Simulation summary

Pb₂Sn₂SeTe₃ (Cm) by PBEsol => median energy of the optical transitions 1.652 eV
Th(AsO₄)F (C2/m), at 300 K by r²SCAN => isochoric heat capacity 1.98 MJ/(m³ K)
Ni₄Ga₃Ge (R3) by r²SCAN => volume 12.3 Å³ per atom
Cs₂HgI (Cmcm) by r²SCAN+rVV10 => volume 52.7 Å³ per atom
Ca2MgSbN (P4/mmm), holes by r²SCAN with spin–orbit coupling (remark: The undoped crystal's own electrons and holes change the coefficient by 10 μV/K or more up to 10¹⁹ per cm³ at 300 K, up to 10¹⁹ at 600 K and up to 10²⁰ at 900 K, and the second set's often at heavier doping and lower temperature too. Those values hang on the gap, and on giving electrons and holes the same relaxation time. r2SCAN usually makes a gap too narrow. HSE06 gives these bands a gap of 0.05 eV) => highest power factor over relaxation time (with a coefficient of at least 100 microvolt per K, 600 K) 8.6 ×10¹⁰ W/(m K² s), highest power factor over relaxation time (with a coefficient of at least 100 microvolt per K, 900 K) 15 ×10¹⁰ W/(m K² s)
Fm-3m TiN(100) on C2/m Ni3Sn4(100), fit 3 by r²SCAN+rVV10 => shortest distance across 1.83 Å, contact potential -1.64 eV
AgIn4Bi (C2/m) by r²SCAN => unscreened plasma energy of free electrons 5.22 eV, least unscreened plasma energy over polarisations 4.21 eV, lowest plasmon 10.92 eV, plasmonic quality −ε1/ε2 at 633 nm 1.2, sunlight absorbed by an opaque piece 19 %, daylight through a 10 nm film 15 %
cubic ZnS (110)/orthorhombic MoO₃ (100) heterointerface by r²SCAN+rVV10 with HSE06 band edges => valence offset (film less substrate) 2.64 eV, conduction offset (film less substrate) 2.84 eV
Ba₄LaS₅ (I4/m) by r²SCAN+rVV10 => field gradient Vzz (Ba) 4.19 ×10²¹ V/m², field gradient's asymmetry (Ba) 0.08, quadrupole coupling size (Ba) 23.9 MHz, highest NQR line (Ba) 12.0 MHz, field gradient Vzz (La) 9.72 ×10²¹ V/m², field gradient's asymmetry (La) 0.00
Ca₃Ta₂O₈ (Cmce), at 600 K by r²SCAN => frequency below which heat is carried in 100 nm grains (50%) 54 cm-1, frequency below which heat is carried in 100 nm grains (90%) 228 cm-1
La₃Pt₂B₂N₃ (I4/mmm) by r²SCAN => colour CIELAB (L*) 58, colour CIELAB (a*) 1, colour CIELAB (b*) -3, colour CIELAB (C*) 3
Pb2(BO3)Br (P321) by HSE06 => calculated band gap 4.28 eV [expt.: band gap 3.33 eV (UV absorption edge)]
LiRuO₄ (Cmcm) by r²SCAN => colour CIELAB (L*) 52, colour CIELAB (a*) 2, colour CIELAB (b*) -9, colour CIELAB (C*) 9
Ta₄Mo₃ (P6/mmm) by MS1 => density of states within about 0.2 eV of the Fermi level 0.887 states/eV per atom
Ac₄Bi₂N₂S (C2/m) by r²SCAN+rVV10 => mean Bader basin volume (Bi) 49.9 Å³, mean Bader basin volume (Ac) 27.1 Å³, mean Bader basin volume (N) 18.7 Å³, mean Bader basin volume (S) 27.5 Å³
SrRh₂Zn (R-3m) by r²SCAN => plasma frequency 2.57 eV, rms Fermi velocity 2.95 ×10⁵ m/s, resistivity times mean free path 24.3 ×10⁻¹⁶ Ω m², lowest plasma frequency 1.26 eV, highest plasma frequency 3.03 eV, resistivity times mean free path along best axis 17.0 ×10⁻¹⁶ Ω m²
Mg2InSbN4 (Pmn21), (010) surface, ending in Mg2N2 over InSbN, from the bulk band edges by r²SCAN => surface ionization energy 5.28 eV
RbAtF (I4/mmm) by r²SCAN+rVV10 => energy of formation -1.89 eV per atom
Ni₂V₈O₁₅ (C2/c) by r²SCAN+U => log moment slope with log volume 0.28, hydrostatic bulk modulus 223 GPa
Fe₂V₃O₈ (Cmc2₁) by r²SCAN+U => electron mass (along a) 11 m_e, electron mass (along b) 23 m_e
C15 TaV₂ (Fd-3m), neutral vacant tantalum site, Ta-rich by r²SCAN => unrelaxed formation energy 5.99 eV
Ba₂AlSbAs (P2₁/m) by r²SCAN+rVV10 => plasma frequency 2.29 eV, rms Fermi velocity 4.49 ×10⁵ m/s, resistivity times mean free path 44.2 ×10⁻¹⁶ Ω m², lowest plasma frequency 0.96 eV, highest plasma frequency 3.67 eV, resistivity times mean free path along best axis 17.7 ×10⁻¹⁶ Ω m²
Pr₄RuHg (F-43m) by r²SCAN+rVV10 => shear modulus 23 GPa, Young's modulus 61 GPa
B2 TiCo (Pm-3m) by r²SCAN => shear modulus 90 GPa, Young's modulus 227 GPa [expt.: shear modulus 54 GPa, Young's modulus 143 GPa]
Pt₃Ge₅ (P2₁) by r²SCAN => net moment 0.00 μB per atom
In4GaN5 (Imm2) by HSE06 => calculated band gap 0.81 eV [expt.: Ga0.2In0.8N (alloy, P63mc): band gap 0.98 eV (film, 10 K, photoluminescence)]
AgInGeTeS₃ (P1) by PBEsol (remark: doubtful) => mean electronic relative permittivity 8.031, long-wavelength refractive index (mean over directions) 2.834
Pd₁₅Cu₄Ag (P4/mmm) by r²SCAN => net moment 0.00 μB per atom
Zr₃Sn (P6₃/mmc) by r²SCAN => lowest optical phonon at the zone centre (negative if imaginary) 52.15 cm⁻¹
α-BeCl₂ (Ibam), sulfur-on-chlorine substitution by r²SCAN+rVV10 with HSE06 band edges => transition level above valence band (+1/0) 1.37 eV, transition level below conduction band (+1/0) 6.48 eV, transition level above valence band (0/-1) 3.56 eV, transition level below conduction band (0/-1) 4.29 eV
Ba₄Ir₂CuZn (P-6m2) by r²SCAN+rVV10 => volume 35.2 Å³ per atom
θ-Al₂O₃, Ruᵢ migration, singly positive, unpaired electrons: 1 by r²SCAN => migration barrier (along [0 1 0]) 0.50 eV, upper bound on the migration barrier (within the (2 0 -1) plane) 2.43 eV, upper bound on the migration barrier (in all three dimensions) 2.64 eV